Mg3VO4 in P2/c, neutral O vacancy (next to 4 Mg and 2 V), 32-atom cell by PBEsol0 → computed maximum gap around the Fermi energy 4.035 eV, computed HOMO-LUMO energy gap ΔEHL 4.035 eV, net spin magnetic moment per cell 0.000 μ_B, largest local magnetic moment (spin contribution) 2.337 μ_B
rhombohedral Sc-Ru-Pt compound Sc4Ru3Pt in R-3m by r²SCAN → imaginary part of the dielectric constant due to interband transitions at 3 eV 11, imaginary part of the dielectric constant due to interband transitions at 5 eV 13
tetragonal W-Mn-Pt compound WMnPt4 in P4/mmm by r²SCAN → Mn-projected spin moment magnitude from a calculation with spin-orbit coupling 3.93 μ_B
tetragonal Mo2Si (molybdenum silicide) in I4/mcm by r²SCAN → minimum over directions of the phonon-limited resistivity ρ at 300 K (r2SCAN, with SOC correction if any) 21.25 micro-ohm cm
CuAl(SO4)2 in C2/m by r²SCAN shifted to the HSE06 gap → zero-frequency electronic refractive index 1.60, high-frequency dielectric constant 2.57, 589 nm refractive index 1.62, optical birefringence (λ → ∞) 0.017, birefringence at a wavelength of 589 nm 0.017, Abbe value 69
YFe2Sn2 in I4/mmm, on the lattice of YPd2Sn2 by PBEsol+DMFT → largest screened d-shell local moment in the paramagnetic phase 2.104 μ_B, maximum short-time (τ = 0) d-shell moment 2.467 μ_B
monoclinic LaAgI4 (lanthanum silver iodide) in C2/m by HSE06 → computed Eg 2.52 eV
Sr2Pt4In3 in Cmce by r²SCAN → volume 21.6 Å³/atom
Y3MgZn8 in R3m by r²SCAN → average Bader charge of Y 1.47 e, average Bader charge of Mg 1.48 e, average Bader charge of Zn -0.73 e
Sc6Cu16Al7 in Fm-3m by r²SCAN → magnetic moment per atom 0.04 μ_B/atom
rhombohedral GaTe (gallium telluride) in R-3m, +0.75% uniaxial strain along [11-20] by r²SCAN+D3(BJ) → volume 30.6 Å³/atom; vs observed: unstrained GaTe (C2/m): volume 29.94 Å³/atom (diffraction)
monoclinic Cs2SnTeS2 in C2/m by r²SCAN+rVV10 shifted to the HSE06 gap → computed excess of the optical onset over the energy gap 0.33 eV, direct optical absorption onset E_onset at 10 μm⁻¹ 3.12 eV, coefficient of direct absorption for 589 nm light 0.00 per μm, photovoltaic efficiency limit of a 0.5 μm film from direct optical transitions 5.8 %
rhombohedral In2Al5P6As in R3m by HSE06 → strong-absorption edge at α = 10 × 10⁴ cm⁻¹ 3.515 eV, reflectance at 589 nm 25.27 %, 589 nm refractive index 3.022, extinction coefficient at 589 nm 0.000, 193 nm refractive index 1.939, extinction coefficient at 193 nm 2.945
HfWO4 in C2/m by derived from the RPA on formation and cohesion (on r²SCAN's orbitals) → ΔEf per O atom (RPA) -4.12 eV
monoclinic Ru2O3 (ruthenium oxide) in C2/c by PBEsol → average distance from the Ru site to its 6 nearest neighbors 2.043 Å
rhombohedral LuNbC2 (lutetium niobium carbide) in R-3m by Eliashberg theory (on r²SCAN's linear response, with PBEsol's spin-orbit correction) → r2SCAN electronic specific heat coefficient γ, including any spin-orbit correction 1.74 mJ/(mol K²), anisotropic Eliashberg Tc (r2SCAN, with any spin-orbit correction) 0.0 K, λ 0.32, superconducting critical temperature Tc from the isotropic Eliashberg equations 0.0 K, λ⟨ω²⟩ (r2SCAN, with any SOC correction) 522 meV², logarithmic moment ω_log of the Eliashberg spectral function at the r2SCAN level, after any spin-orbit correction 27.0 meV
orthorhombic La-Zn-Ga-Al compound LaZn2GaAl in Imm2 by v2-sregTM → DOS near EF (about ±0.2 eV) 0.293 states/eV per atom
TiAu9 in C2/m by r²SCAN → mean interband ε″ (800–2500 nm) 51
orthorhombic CaGdCuS3 (calcium gadolinium copper sulfide) in Cmcm by r²SCAN → shortest Cu–S bond length 2.31 Å, shortest Gd–S bond length 2.75 Å, shortest Ca–S bond length 2.87 Å
cubic ZnBe3Te4 (zinc beryllium telluride) in P-43m, Te_{Zn} defect by r²SCAN with HSE06 band edges → (2−/−) CTL above the VBM 1.79 eV, (2−/−) CTL below the CBM 0.93 eV
orthorhombic (NO2)BiF6 in Cmmm by r²SCAN+rVV10 → E_hull 0.0 meV atom⁻¹, E_coh per atom 3.32 eV per atom, density 4.52 g/cm³, DFT+SOC formation energy -1.435 eV per atom
Rb2KYbF6 in P21/c by r²SCAN → μ0M 0.060 T
cubic Tl2CdMoF6 (thallium cadmium molybdenum fluoride) in Fm-3m by r²SCAN+U → electric field gradient Vzz at Tl 0.00 ×10²¹ V/m², electric field gradient Vzz at Cd 0.00 ×10²¹ V/m², electric field gradient Vzz at Mo 0.00 ×10²¹ V/m², electric field gradient Vzz at F 8.88 ×10²¹ V/m², EFG asymmetry parameter η at the F site 0.00
Zr3Pd4Bi4 in I-42m, at 300 K by r²SCAN → κL 6.3 W/m·K, isotopically pure κph 6.3 W/m·K, lattice thermal conductivity κL for 100 nm grains 2.7 W/m·K, lattice thermal diffusivity (D_lat) 3.8 mm²/s, volumetric heat capacity at constant volume 1.64 MJ/(m³ K), anharmonic phonon line width in % of frequency (heat-capacity-weighted average) 0.70